We ran DFT (r2SCAN) on Mg8Zn2Ga3 in Cmmm and found that its energy above hull is 104 meV/atom, its cohesive energy is 1.98 eV/atom, its states at Fermi level is 0.38 per eV per atom, its unenhanced Sommerfeld coefficient is 11.6 mJ/(mol K²) and its density is 3.25 g/cm³.

When Nd2Co3Al9 in Cmcm is calculated with DFT (r2SCAN), the energy above hull is 24 meV/atom, the states at Fermi level is 0.45 per eV per atom, the unenhanced Sommerfeld coefficient is 14.8 mJ/(mol K²) and the density is 5.21 g/cm³.

We ran DFT (r2SCAN) on Y3RhZn8 in R3m and found that its energy above hull is 91 meV/atom, its cohesive energy is 2.86 eV/atom, its states at Fermi level is 0.41 per eV per atom, its unenhanced Sommerfeld coefficient is 11.8 mJ/(mol K²) and its density is 7.10 g/cm³.

When Ca3Mg7Cu4 in C2/m is calculated with DFT (r2SCAN), the energy above hull is 57 meV/atom, the cohesive energy is 2.49 eV/atom, the states at Fermi level is 0.48 per eV per atom, the unenhanced Sommerfeld coefficient is 15.7 mJ/(mol K²) and the density is 2.95 g/cm³.

When Y2Pd5Cu in Pbam is calculated with DFT (r2SCAN), the energy above hull is 0.0 meV/atom, the cohesive energy is 4.89 eV/atom, the states at Fermi level is 0.17 per eV per atom, the unenhanced Sommerfeld coefficient is 3.28 mJ/(mol K²) and the density is 9.53 g/cm³.

We ran PBEsol+DMFT on B35 iron germanide (FeGe) and found that its electronic heat capacity coefficient γ is 51.70 mJ/(mol K²). In experiments on FeGe (P213), the Sommerfeld coefficient is 10.6 mJ/(mol K²) (at low temperatures, from the heat capacity, on single crystals).

We ran PBEsol+DMFT on Zr4Ti2BSb2 in Amm2 (biaxially strained by -1% in the (100) plane) and found that its electronic heat capacity coefficient γ is 5.796 mJ/(mol K²).

When a (100) film of FeGe2 (about 9 Å thick, with Sn for the outermost Ge) is calculated with PBEsol+DMFT, the electronic heat capacity coefficient γ is 20.793 mJ/(mol K²).

We ran PBEsol+DMFT on V6MoGe in Pm-3 and found that its electronic heat capacity coefficient γ is 15.864 mJ/(mol K²).

When Zn2CrWN4 in P3m1 (2:2 superlattice) is calculated with PBEsol+DMFT, the electronic heat capacity coefficient γ is 2.328 mJ/(mol K²).

When rhombohedral Sb2Se3 in R-3m (temperature: 300) is calculated with self-consistent phonons (a learned potential corrected by r2SCAN+D4, on DFT's structure as the potential relaxed it when warm), the vibrational entropy at 300 K by SCPH in a potential corrected to r2SCAN is 220.0 J/(mol K), the temperature from which it is stable by SCPH in a potential corrected to r2SCAN is 0.0 K and the anharmonicity σ, without zero-point motion, at 300 K by SCPH in a potential corrected to r2SCAN is 0.34. Experiment gives Sb2Se3 (Pnma) a standard entropy of 211.4 J/(mol K) (298 K).

We ran PBEsol+DMFT on CaIrPd in Imma and found that its electronic heat capacity coefficient γ is 3.786 mJ/(mol K²).

We ran r2SCAN+U on BaYCo2O5 in P1 and found that its energy above hull is 33 meV/atom, its states at Fermi level is 0.07 per eV per atom, its unenhanced Sommerfeld coefficient is 1.35 mJ/(mol K²) and its density is 6.17 g/cm³.

We ran PBEsol+DMFT on Ni2S2ClI in Pmm2 and found that its electronic heat capacity coefficient γ is 13.686 mJ/(mol K²).

When orthorhombic perovskite NaCoF3 is calculated with r2SCAN+U, the vibrational entropy (50 K) is 8.5 J/(mol K), the vibrational entropy (100 K) is 34.0 J/(mol K), the vibrational entropy (200 K) is 87.0 J/(mol K), the vibrational entropy (298 K) is 128.0 J/(mol K), the vibrational entropy (600 K) is 209.5 J/(mol K) and the vibrational entropy (1000 K) is 271.5 J/(mol K).

We ran DFT (r2SCAN) on HfCo4Ir in F-43m and found that its energy above hull is 65 meV/atom, its cohesive energy is 5.68 eV/atom, its states at Fermi level is 0.72 per eV per atom, its unenhanced Sommerfeld coefficient is 10.14 mJ/(mol K²), its density is 13.18 g/cm³ and its formation energy with spin-orbit coupling is -0.290 eV/atom.

We ran PBEsol, harmonic on IrGe in Pnma (element: Ge) and found that its ratio of the lowest phonon gap's upper edge to its lower (1 if there is no gap) by PBEsol is 1, its zero-point energy by PBEsol is 29.1 meV per atom, its vibrational entropy at 298 K by PBEsol is 71.6 J/(mol K), its mean frequency of Ge's vibrations by PBEsol is 196 cm⁻¹, its mean force constant of Ge by PBEsol is 178 N/m and its root-mean-square displacement of Ge along one axis at 0 K by PBEsol is 0.038 Å.

We ran PBEsol+DMFT on MgRh4Al3 in I41/amd and found that its electronic heat capacity coefficient γ is 3.304 mJ/(mol K²).

When Hf6VSb2 in P-62m is calculated with PBEsol+DMFT, the electronic heat capacity coefficient γ is 19.143 mJ/(mol K²).

We ran r2SCAN+rVV10 on melt-quenched amorphous indium silicon tin tungsten oxide (Si/(In+Si+Sn+W) = 0.13, Sn/(In+Si+Sn+W) = 0.06, W/(In+Si+Sn+W) = 0.05) (remark: a learned potential made the glass) and found that its vibrational entropy at 300 K is 2.54 k_B per atom and its zero-point energy is 68.0 meV/atom.

When ZrSnSe4 in Imm2 is calculated with r2SCAN+rVV10, the vibrational entropy (50 K) is 36.0 J/(mol K), the vibrational entropy (100 K) is 94.2 J/(mol K), the vibrational entropy (200 K) is 180.0 J/(mol K), the vibrational entropy (298 K) is 235.8 J/(mol K), the vibrational entropy (600 K) is 337.8 J/(mol K) and the vibrational entropy (1000 K) is 414.0 J/(mol K).

When AlB2-type ScB2 in P6/mmm is calculated with r2SCAN with the coupling to phonons, the Sommerfeld coefficient γ in r2SCAN, with any correction for spin-orbit coupling is 2.62 mJ/(mol K²). Measurements on ScB2 (P6/mmm) find a Sommerfeld coefficient of 2.199 mJ/(mol K²).

When NbCo4In in F-43m is calculated with DFT (r2SCAN), the energy above hull is 79 meV/atom, the cohesive energy is 4.63 eV/atom, the states at Fermi level is 0.96 per eV per atom, the unenhanced Sommerfeld coefficient is 13.50 mJ/(mol K²) and the density is 9.23 g/cm³.

We ran DFT (r2SCAN) on BaGeTeO6 in P-6c2 and found that its vibrational entropy (50 K) is 14.4 J/(mol K), its vibrational entropy (100 K) is 46.8 J/(mol K), its vibrational entropy (200 K) is 113.4 J/(mol K), its vibrational entropy (298 K) is 171.0 J/(mol K), its vibrational entropy (600 K) is 302.4 J/(mol K) and its vibrational entropy (1000 K) is 411.3 J/(mol K).

When Sr4Rh2Au2CN in I4/mmm is calculated with PBEsol+DMFT, the electronic heat capacity coefficient γ is 7.55 mJ/(mol K²).

We ran PBEsol+DMFT on W3Ni2Al3 in P-62m and found that its electronic heat capacity coefficient γ is 16.560 mJ/(mol K²).

We ran r2SCAN+rVV10 on ZnPSeS2 in C2/m and found that its isochoric heat capacity (50 K) is 33.0 J/(mol K), its isochoric heat capacity (100 K) is 67.0 J/(mol K), its isochoric heat capacity (200 K) is 97.5 J/(mol K), its isochoric heat capacity (298 K) is 109.5 J/(mol K), its isochoric heat capacity (600 K) is 120.5 J/(mol K) and its isochoric heat capacity (1000 K) is 123.0 J/(mol K).

When CaY2MgAu4 in R-3m is calculated with DFT (r2SCAN), the energy above hull is 29 meV/atom, the cohesive energy is 4.05 eV/atom, the states at Fermi level is 0.51 per eV per atom, the unenhanced Sommerfeld coefficient is 9.60 mJ/(mol K²), the density is 9.84 g/cm³ and the formation energy with spin-orbit coupling is -0.853 eV/atom.

We ran PBEsol+DMFT on MgTa2Ti in P4/mmm and found that its electronic heat capacity coefficient γ is 10.384 mJ/(mol K²).

We ran r2SCAN+rVV10 on Co2MnTe6 in C2/m and found that its energy above hull is 44 meV/atom, its cohesive energy is 3.38 eV/atom, its states at Fermi level is 0.34 per eV per atom, its unenhanced Sommerfeld coefficient is 7.20 mJ/(mol K²), its density is 7.06 g/cm³ and its formation energy with spin-orbit coupling is -0.222 eV/atom.

We ran PBEsol+DMFT on nickel digermanide (NiGe2) in Pnnm and found that its electronic heat capacity coefficient γ is 2.847 mJ/(mol K²).

When the (010) facet of Y2CoSi2 in C2/m (film 4.1 angstroms in thickness) is calculated with PBEsol+DMFT, the electronic heat capacity coefficient γ is 16.485 mJ/(mol K²).